| Compound | Space group | Functional | Result | measured |
|---|---|---|---|---|
| Zr2Al4C5 | R-3m | DFT-r2SCAN | volume 12 Å³/atom | Zr2Al4C5 (R3m): volume = 11.86 Å³/atom (diffraction) |
| Sn3RuLa | Pm-3n | DFT-r2SCAN | elastic constant (C11) 134 GPa; elastic constant (C12) 75.5 GPa; elastic constant (C44) 43.3 GPa | - |